First-principles data

Within PET-MAD-S 1.6 (machine-learned potential), ferroelectric sodium nitrite (+1.5% shear strain between [010] and [100]) is found to have a ΔE vs. the undeformed cell of 0.198 meV/atom and a τ_shear of 0.222 GPa.
chalcopyrite silver aluminium selenide was studied in r²SCAN+rVV10, where its mp* (large electron polaron) equals 0.173 mₑ, its electron Fröhlich coupling constant α equals 0.37, its electron Fröhlich polaron binding energy E_pol equals 12.3 meV and its ⟨ħω_LO⟩ equals 33 meV.
CsBiMn4Cl6 (F-43m, no. 216) was studied in r²SCAN+U+rVV10, where its average volume per atom equals 38.8 Å³ per atom.
Cs2Co2O5 (P1, no. 1) was studied in r²SCAN+U, where its calculated direct gap Eg^dir equals 1.76 eV.
Within rev-vdW-DF2, PdAu2TiO6 (C2/m, no. 12) is found to have a density of 8.30 g/cm³ and an energy relative to competing phases of 63 meV/atom.
NbRuRhAl (P4mm, no. 99) was studied in r2SCAN, where its cell length a equals 3.006 Å, its c lattice constant equals 6.436 Å, its density equals 9.245 g/cm³ and its average nearest-neighbor distance equals 2.615 Å.
Experiment gives PbSb2O6 (P-31m) at ambient pressure a volume of 14.54 Å³/atom (diffraction). Within PBEsol, rosiaite (lead metaantimonate) (at 6 GPa) is found to have an average volume per atom of 13.9 Å³ per atom.
Te on I's site in CuI (Pbam) was studied in the study of a defect (r²SCAN+rVV10, against HSE06's band edges), where its defect formation energy at mid-gap under the most favorable growth conditions equals 0.01 eV.
Within r2SCAN, ZrTiGe (P4/nmm, no. 129) is found to have a formation energy of -0.83 eV/atom.
Ca4OCl6 (R3, no. 146) was studied in PBE, where its average volume per atom equals 25.8 Å³ per atom.
Measurements on Mg2SiO4 (forsterite, Pnma) at ambient pressure find a band gap of 8.4 eV (single crystal). spinel magnesium orthosilicate (at 5 GPa) was studied in HSE06@PBE, where its calculated Eg^dir equals 7.247 eV.
Cu2ZnGa (Pnma) was studied in a learned potential, quasi-harmonic to first order, on a structure that the potential relaxed and DFT didn't, where its average linear thermal expansion coefficient at 300 K (machine-learning potential) equals 19.6 10⁻⁶/K, its thermodynamic Grüneisen parameter at 300 K computed with a machine-learned interatomic potential equals 2.19, its MLIP-predicted isochoric thermal pressure coefficient at 300 K equals 6.65 MPa/K, its MLIP-predicted coefficient of thermal expansion αa at 300 K equals 20.5 10⁻⁶/K and its MLIP-predicted axial thermal expansion coefficient αb at 300 K equals 16.6 10⁻⁶/K.
SrMnO2 (P2/m) (double counting: following, kelvin: 600) was studied in PBEsol+DMFT at 600 K, where its percentage of magnetic-ion-derived states at the poorer edge of the DMFT gap Eg, reported as 0 if Eg is zero or set by a wide band equals 0.0 % and its average long-lived magnetic moment of the Mn atoms from DMFT equals 4.8 μB.
Na2PtS2 (Immm, no. 71) was studied in r²SCAN+rVV10, where its formation energy equals -1.00 eV/atom.
AlN (dopant: Mg, doping density: 10^17.6/cm³, growth: 1400 °C at anion share 1) was studied in our DFT code (r²SCAN), where its Fermi energy εF at a temperature of 300 K equals 0.224 eV, its acceptor level measured from the valence-band edge equals 0.309 eV and its dopant supersaturation equals -1.12 eV.
InSb2Se4Br (P3m1) was studied in r²SCAN+rVV10, where its me* equals 0.19 mₑ.
Within r²SCAN+U+rVV10, CsMnF4 (P4/mbm, no. 127) is found to have a density of 4.39 g/cm³ and an energy relative to competing phases of 8 meV/atom.
Within r²SCAN+rVV10, NaInSBr2 (C2/c) is found to have a formation energy of -1.18 eV/atom.
Within PBE+D3(BJ), Al2NP (R3m, no. 160) (-0.8% biaxial strain in the (0001) plane) is found to have an incompressibility of 119 GPa.
Within r²SCAN+D4, LuAgOTe (P4bm, no. 100) is found to have a net magnetization of 0.00 μB per atom.
Within Quantum ESPRESSO (PBE, equivalent core), the F–Si(μ-O)Si–H surface dimer is found to have an O 1s CLS of -0.60 eV, a 2p core-level shift (CLS) of the left silicon atom of 2.07 eV and a Si 2p core-level shift of the right atom of 1.20 eV.
Within PBEsol, HfPtSi (F-43m, no. 216) (-1.5% biaxial strain in the (111) plane) is found to have a longitudinal sound speed in the polycrystalline material of 4.813 km s⁻¹, an aggregate shear-wave velocity VS of 2.424 km s⁻¹ and a Debye temperature (elastic) of 308.0 K.
Cs4SnCl6 (R-3c, no. 167) was studied in r2SCAN, where its density equals 3.42 g/cm³, its energy relative to competing phases equals -2 meV/atom and its cohesive energy equals 3.24 eV/atom.
Within PET-OMAD-S (machine-learned potential), titanium mononitride (TiN) (+2.4% uniaxial strain along [111], other dimensions held) is found to have a lowest q = 0 optical phonon frequency ν_opt (minus sign if imaginary) of 500.1 cm^-1.